DFT results

crystal & symmetry & system & observed & functional & result \\
\hline
VCoAl & Cmcm, orthorhombic & - & - & r2SCAN & E_above_hull 48 meV per atom; cohesive energy 4.70 eV per atom; D(E$_{F}$) 0.43 per eV per atom; band value of the electronic specific heat coefficient 3.06 mJ/(mol K²); ρ 6.27 g/cc \\
RhPt5 & Cmmm & +1.5% biaxial strain in the (010) plane & - & PBEsol+DMFT & electronic specific-heat coefficient γ 32.118 mJ/(mol K²) \\
Y$_{3}$SiSe$_{2}$ & Immm, orthorhombic & - & - & r2SCAN & E_above_hull 0.0 meV per atom; cohesive energy 5.43 eV per atom; D(E$_{F}$) 0.28 per eV per atom; band value of the electronic specific heat coefficient 3.96 mJ/(mol K²); ρ 5.12 g/cc \\
RuPb$_{2}$ & I4/mcm, tetragonal & - & - & PBEsol+DMFT & electronic specific-heat coefficient γ 6.984 mJ/(mol K²) \\
Hf$_{2}$Se$_{3}$S & P$\bar{3}$m1, trigonal & - & - & r²SCAN+rVV10 & constant-volume heat capacity (Cv, 50 K) 48.0 J/(mol K); constant-volume heat capacity (Cv, 100 K) 97.8 J/(mol K); constant-volume heat capacity (Cv, 200 K) 132.0 J/(mol K); constant-volume heat capacity (Cv, 298 K) 141.6 J/(mol K); constant-volume heat capacity (Cv, 600 K) 147.6 J/(mol K); constant-volume heat capacity (Cv, 1000 K) 148.8 J/(mol K) \\
Sc$_{2}$MnRu$_{5}$B$_{2}$ & P4/mbm, tetragonal & - & - & r2SCAN & E_above_hull 0.0 meV per atom; cohesive energy 6.04 eV per atom; D(E$_{F}$) 0.64 per eV per atom; band value of the electronic specific heat coefficient 15.1 mJ/(mol K²); ρ 8.58 g/cc \\
HfNbSi$_{2}$P$_{2}$ & P4mm, tetragonal & - & - & r2SCAN & E_above_hull 78 meV per atom; cohesive energy 5.59 eV per atom; D(E$_{F}$) 0.23 per eV per atom; band value of the electronic specific heat coefficient 3.30 mJ/(mol K²); ρ 6.78 g/cc; SOC-corrected formation energy -0.770 eV per atom \\
MgTiHgGa & Pmmm & - & - & PBEsol+DMFT & electronic specific-heat coefficient γ 5.716 mJ/(mol K²) \\
Ba(BrO3)2·H2O & C2/c & - & standard entropy 292.4 J/(mol K) for BaH2Br2O7 (298 K, compiled standard thermodynamic table) & r2SCAN & lattice vibrational entropy at 50 K 42 J/(mol K); lattice vibrational entropy at 100 K 107 J/(mol K); lattice vibrational entropy at 200 K 210 J/(mol K); lattice vibrational entropy at 298 K 288 J/(mol K); lattice vibrational entropy at 600 K 452 J/(mol K); lattice vibrational entropy at 1000 K 589 J/(mol K) \\
Mg$_{2}$ZnGa$_{9}$ & P4/mmm, tetragonal & - & - & r2SCAN & E_above_hull 100 meV per atom; cohesive energy 2.52 eV per atom; D(E$_{F}$) 0.31 per eV per atom; band value of the electronic specific heat coefficient 8.6 mJ/(mol K²); ρ 5.86 g/cc \\
Pb$_{15}$TiO$_{17}$ & Pmm2, orthorhombic & - & - & r²SCAN+rVV10 & lattice vibrational entropy at 100 K 419 J/(mol K); lattice vibrational entropy at 200 K 782 J/(mol K); lattice vibrational entropy at 298 K 1053 J/(mol K); lattice vibrational entropy at 600 K 1584 J/(mol K); lattice vibrational entropy at 1000 K 1993 J/(mol K) \\
ZrCoSi$_{3}$ & Cmmm, orthorhombic & - & - & r2SCAN & E_above_hull 17 meV per atom; cohesive energy 5.50 eV per atom; D(E$_{F}$) 0.30 per eV per atom; band value of the electronic specific heat coefficient 3.55 mJ/(mol K²); ρ 5.24 g/cc \\
Mg$_{3}$Cu$_{4}$Al$_{2}$ & C2/m, monoclinic & - & - & r2SCAN & E_above_hull 0.0 meV per atom; cohesive energy 3.33 eV per atom; D(E$_{F}$) 0.25 per eV per atom; band value of the electronic specific heat coefficient 5.31 mJ/(mol K²); ρ 4.71 g/cc \\
Y$_{5}$Pd$_{2}$Ag & I4/mcm, tetragonal & - & - & r2SCAN & E_above_hull 20 meV per atom; cohesive energy 4.49 eV per atom; D(E$_{F}$) 0.90 per eV per atom; band value of the electronic specific heat coefficient 17.04 mJ/(mol K²); ρ 6.25 g/cc \\
AgBiO$_{2}$ & P2$_{1}$/m, monoclinic & - & - & r²SCAN+rVV10 & lattice vibrational entropy at 50 K 18.8 J/(mol K); lattice vibrational entropy at 100 K 46.4 J/(mol K); lattice vibrational entropy at 200 K 89.6 J/(mol K); lattice vibrational entropy at 298 K 122.0 J/(mol K); lattice vibrational entropy at 600 K 186.0 J/(mol K); lattice vibrational entropy at 1000 K 235.6 J/(mol K) \\
K$_{8}$In$_{11}$ & R$\bar{3}$c, rhombohedral & - & - & r2SCAN & E_above_hull 0.0 meV per atom; cohesive energy 2.01 eV per atom; D(E$_{F}$) 0.43 per eV per atom; band value of the electronic specific heat coefficient 19.4 mJ/(mol K²); ρ 3.55 g/cc \\